We ran r²SCAN+D3(BJ) on C5H10CdN4O4S2 (P212121, no. 19) and found that its cell length a is 8.110 Å, its lattice parameter b is 9.478 Å, its c is 14.64 Å, its volumetric mass density is 2.164 g/cm³, its mean distance to the closest neighbouring atom is 1.207 Å and its smallest first-neighbour distance of carbon is 1.087 Å.

We ran rVV10 on PbSnS2 (P3m1, no. 156) and found that its cell length a is 4.087 Å and its c is 7.660 Å.

We ran r2SCAN on Ta substituting for Zr in Zr2Cu2GeSiP2 (P-4m2) (1 in 8) and found that its cell length a is 3.589 Å, its c is 9.491 Å, its mean distance between the dopant and its 12 nearest neighbours is 2.868 Å and its ΔV_atom/V_atom is -1.037 %.

We ran r2SCAN on Pb3SnSe4 (I4/mmm, no. 139) and found that its cell length a is 6.143 Å, its c is 12.28 Å, its volumetric mass density is 7.569 g/cm³ and its mean distance to the closest neighbouring atom is 3.053 Å.

We ran revPBE+D3 on B-type Sm2O3 and found that its cell length a is 14.252 Å, its lattice parameter b is 3.613 Å, its c is 8.863 Å and its angle β between lattice vectors a and c is 100.03 °. In experiments on it, a = 14.16, b = 3.621, c = 8.84 Å (powder X-ray diffraction, on the paper's own axes).

We ran r²SCAN+rVV10 on GeSb4STe6 (P-3m1, no. 164) and found that its cell length a is 4.215 Å and its c is 23.75 Å.

We ran r2SCAN on Ti5Ru3 (P4/mmm) and found that its cell length a is 3.071 Å, its c is 12.67 Å, its volumetric mass density is 7.536 g/cm³, its mean distance to the closest neighbouring atom is 2.643 Å and its shortest interatomic distance d_min is 2.637 Å.

When an Al substitutional on Sn (Al_Sn) in TiSnPt2Se8 (P3m1, no. 156) (1 in 4) is calculated with r²SCAN+D3(BJ), the cell length a is 3.710 Å, the c is 22.21 Å, the mean distance between the dopant and its 6 nearest neighbours is 2.569 Å and the ΔV_atom/V_atom is -2.584 %.

We ran revPBE on C14 ScOs2 and found that its cell length a is 5.234 Å and its c is 8.570 Å. As measured, it has a = 5.179, c = 8.484 Å (hexagonal Laves C14, MgZn2-type, 300 K, powder XRD).

When CdMoF6 (R-3, no. 148) (-0.8% biaxial strain in the (0001) plane) is calculated with r2SCAN, the cell length a is 5.178 Å, the c is 15.08 Å, the volumetric mass density is 4.585 g/cm³, the mean distance to the closest neighbouring atom is 1.994 Å, the smallest first-neighbour distance of molybdenum is 1.960 Å and the d_max from Mo to its first coordination shell is 1.960 Å.

When Sr9Cd4Bi9 (Pbam, no. 55) (+1% biaxial strain in the (010) plane) is calculated with r2SCAN, the cell length a is 13.49 Å, the lattice parameter b is 23.40 Å, the c is 4.961 Å, the volumetric mass density is 6.614 g/cm³, the mean distance to the closest neighbouring atom is 3.168 Å and the smallest first-neighbour distance of cadmium is 2.929 Å. When unstrained Sr9Cd4Bi9 (Ca9Mn4Bi9 type, Pbam) is measured, the density is 6.8 g/cm³ (X-ray diffraction).

When NaMgSb (P4/nmm, no. 129) is calculated with r2SCAN, the cell length a is 4.644 Å, the c is 7.622 Å, the volumetric mass density is 3.415 g/cm³, the mean distance to the closest neighbouring atom is 2.987 Å and the average distance between Sb and its 9 nearest neighbours is 3.164 Å. Measurements on it find a = 4.653 Å.

We ran PBEsol on cubic Cs2AgBiBr6 (+2% biaxial strain in the (111) plane) and found that its cell length a is 11.25 Å, its volumetric mass density is 4.958 g/cm³, its mean distance to the closest neighbouring atom is 3.010 Å, its smallest first-neighbour distance of bromine is 2.774 Å, its d_max from Br to its first coordination shell is 2.852 Å and its εzz (z normal to the (111) plane) is -2.336 %. In experiments on unstrained Cs2AgBiBr6 (cubic double perovskite, Fm-3m), a = 11.278 Å (300 K, neutron powder diffraction).

We ran PBEsol on Ca4GeS5 (I4) and found that its cell length a is 8.853 Å, its c is 5.612 Å, its volumetric mass density is 2.970 g/cm³ and its mean distance to the closest neighbouring atom is 2.716 Å.

When SnGe7 (Pmm2, no. 25) is calculated with r2SCAN, the cell length a is 4.091 Å, the lattice parameter b is 8.194 Å, the c is 5.793 Å, the volumetric mass density is 5.362 g/cm³ and the mean distance to the closest neighbouring atom is 2.481 Å.

When KYbW2O8 (C2/c, no. 15) is calculated with vdW-DF2, the cell length a is 11.014 Å, the lattice parameter b is 10.523 Å, the c is 7.746 Å and the angle β between lattice vectors a and c is 131.47 °.